{"compound": "rhombohedral MnVTe2", "space_group": "R-3m, rhombohedral", "method": "r2SCAN+rVV10", "electron band mass [m0]": 0.27}
{"compound": "tetragonal aluminum antimonate (AlSbO4)", "space_group": "I4_1md, tetragonal", "method": "NEVPT2", "vertical excitation energy to the ⁴T2 state of Cr(III) [eV]": 2.18, "Cr³⁺ ⁴T1(F) band energy [eV]": 3.21}
{"compound": "trigonal Pb2CdSTe2", "space_group": "P-3m1, trigonal", "method": "DFT (LDA)", "frequency of the lowest Γ-point optical mode (negative values denote imaginary frequencies) [cm^-1]": 50.31}
{"compound": "α-tetraphosphorus tetrasulfide", "method": "r2SCAN+D4", "average volume per atom [Å3/atom]": 23.4, "experimental value": "volume 23.57 Å³/atom (diffraction)"}
{"compound": "cubic lanthanum monoselenide (LaSe)", "space_group": "Fm-3m, cubic", "system": "cell parameters taken from LaTe", "method": "DFT-PBEsol", "mean nearest-neighbour (NN) spacing [Å]": 3.195, "average Se-site bond length (6 nearest neighbors) [Å]": 3.195}
{"compound": "monoclinic SrCuGe2O6", "space_group": "C2/c, monoclinic", "method": "r2SCAN+rVV10", "magnetization M [μB per atom]": 0.00}
{"compound": "δ-titanium hydride", "method": "DFT (r2SCAN)", "average volume per atom [Å3/atom]": 7.1, "experimental value": "volume 7.25 Å³/atom (diffraction)"}
{"compound": "cubic ThFe4P12", "space_group": "Im-3, cubic", "method": "DFT (r2SCAN)", "E_f [eV atom⁻¹]": -0.60}
{"compound": "rhombohedral Ga3Al3O6N2", "space_group": "R-3m, rhombohedral", "method": "DFT (r2SCAN)", "bulk modulus [GPa]": 222}
{"compound": "tetragonal Cs2Sn2S3", "space_group": "I-4, tetragonal", "method": "DFT (r2SCAN)", "E_f [eV atom⁻¹]": -0.91}
{"compound": "aurostibite (gold diantimonide)", "system": "under 8 GPa pressure", "method": "DFT-PBEsol", "electronic DOS in a window of about ±0.4 eV centered on the Fermi energy [states/eV per atom]": 0.381, "isotropic shear modulus μ (Hill approximation) [GPa]": 33.87, "Young's modulus (Voigt–Reuss–Hill average) [GPa]": 93.30, "elastic tensor component C11 [GPa]": 186.3, "elastic tensor component C12 [GPa]": 97.04, "elastic tensor component C44 [GPa]": 28.13}
{"compound": "cubic titanium dibromide (TiBr2)", "space_group": "Fm-3m, cubic", "method": "PET-OMat-S (machine-learned potential)", "average volume per atom [Å3/atom]": 24.8}
{"compound": "trigonal lanthanum sulfide (La2S3)", "space_group": "P-3m1, trigonal", "method": "PET-OMAD-S (machine-learned potential)", "elastic tensor component C44 [GPa]": 24.87, "polycrystalline Poisson's ratio ν (Hill average)": 0.364, "longitudinal wave speed cL in a polycrystal [km s⁻¹]": 4.036, "isotropic aggregate VS [km s⁻¹]": 1.866, "elastic-constant Debye temperature TD [K]": 211.0, "experimental value": "La2S3 (γ, Th3P4-defect structure, I-43d): Debye temperature 320 K"}
{"compound": "cubic K7LiS4", "space_group": "P-43m, cubic", "method": "vdW-DF2", "E_f [eV atom⁻¹]": -1.42}
{"compound": "chalcopyrite AgFeSe2", "system": "transition: Néel", "method": "r2SCAN+rVV10 fit to orders, Monte Carlo", "Néel temperature TN from a fit to the energies of magnetic orderings [K]": 846}
{"compound": "LiBaF3", "space_group": "Pm-3m", "method": "DFT-PBEsol", "average volume per atom [Å3/atom]": 12.4}
{"compound": "trigonal TiWC", "space_group": "P3m1, trigonal", "method": "DFT (r2SCAN)", "remark": "doubtful", "electron-phonon resistivity at 300 K [micro-ohm cm]": 76.9}
{"compound": "magnesium oxide (MgO)", "system": "(110) in-plane biaxial strain of +2%, no out-of-plane cell relaxation", "method": "rigid-ion Morse (force field)", "E_strain [meV/atom]": 9.095, "average in-plane stress (tensile positive) [GPa]": 7.283}
{"compound": "tetragonal LaScSiH", "space_group": "I4/mmm, tetragonal", "method": "DFT (r2SCAN)", "smallest principal value of the phonon-limited resistivity tensor at 300 K [micro-ohm cm]": 31.59, "resistivity anisotropy ρ_max/ρ_min": 2.21, "electrical resistivity due to phonon scattering at 77 K, calculated with Ziman's formula and the r2SCAN functional [micro-ohm cm]": 6.51, "temperature coefficient of the phonon-limited resistivity at 300 K in r2SCAN [% per K]": 0.39, "electron transport lifetime τtr at 300 K (Drude model, r2SCAN) [fs]": 20.1, "intraband plasma energy at the r2SCAN level [eV]": 2.21}
{"compound": "tetragonal Cs4UO5", "space_group": "I4, tetragonal", "method": "DFT-PBEsol", "density [g/cm3]": 5.99}
{"compound": "trigonal RbTl3Br4", "space_group": "P3m1, trigonal", "method": "DFT (r2SCAN)", "density [g/cm3]": 5.31, "E_compound − E_competing phases [meV/atom]": 38, "cohesive energy [eV atom⁻¹]": 2.73}
{"compound": "LiTmS2", "space_group": "R-3m", "method": "DFT (r2SCAN)", "density [g/cm3]": 5.07, "E_compound − E_competing phases [meV/atom]": -70}
{"compound": "zinc-blende lithium iodide", "method": "r2SCAN+rVV10", "magnetization M [μB per atom]": 0.00}
{"compound": "NiCoSe2", "space_group": "P-4m2", "system": "double counting: fixed, kelvin: 600", "method": "PBEsol+DMFT at 600 K with a fixed double counting", "magnetic-ion character at the poorer band edge in DMFT, set to 0 if gapless or if a wide band determines the gap [%]": 0.0}
{"compound": "ZrTi2O", "space_group": "Cmmm", "method": "DFT (r2SCAN)", "E_f [eV atom⁻¹]": -1.56}
{"compound": "trigonal Au2BiI", "space_group": "P3m1, trigonal", "method": "DFT (r2SCAN)", "magnetization M [μB per atom]": 0.00}
{"compound": "LaEuY3N5", "space_group": "R3m", "method": "DFT (r2SCAN)", "average volume per atom [Å3/atom]": 15.7}
{"compound": "tetragonal YFe4", "space_group": "I4/mmm, tetragonal", "method": "DFT-PBE", "E_f [eV atom⁻¹]": 0.02}
{"compound": "rhombohedral PdAu", "space_group": "R-3m, rhombohedral", "system": "neutral gold monovacancy, periodic cell with 32 atoms", "method": "DFT-PBEsol", "remark": "doubtful", "electronic DOS in a window of about ±0.4 eV centered on the Fermi energy [states/eV per atom]": 0.712}
{"compound": "tetragonal BiThTe", "space_group": "I4/mmm, tetragonal", "method": "DFT-PBEsol", "density [g/cm3]": 10.47, "total DOS at the Fermi energy [per eV per atom]": 0.53}
{"compound": "rhombohedral YAuO2", "space_group": "R-3m, rhombohedral", "system": "temperature: 300, grain: 20, mass of: Au, mass: 63.5", "method": "Boltzmann equation in r2SCAN, with Au's mass set to 63.5", "Tr(κph)/3 at T = 300 K from the phonon Boltzmann equation at the r2SCAN level, with one atomic species assigned a different mass [W m-1 K-1]": 5.64, "r2SCAN Boltzmann-transport lattice thermal conductivity κl along the best-conducting direction at 300 K after mass substitution on one element [W m-1 K-1]": 6.08, "r2SCAN BTE phonon thermal conductivity κph in the direction of poorest heat conduction at 300 K, with one element assigned a different mass [W m-1 K-1]": 4.76, "κ_lat anisotropy ratio (max/min) at 300 K from the r2SCAN phonon BTE with mass substitution on a single element": 1.28, "κ_lat (avg., isotopically pure, 300 K, r2SCAN-BTE, mass of one element modified) [W m-1 K-1]": 5.64, "mean fractional linewidth ⟨Γ/ω⟩ at T = 300 K from the phonon BTE (r2SCAN, one element assigned a different mass) [%]": 5.5}
{"compound": "hexagonal MoPo2", "space_group": "P6_3/mmc, hexagonal", "method": "r2SCAN+D4", "average volume per atom [Å3/atom]": 28.1}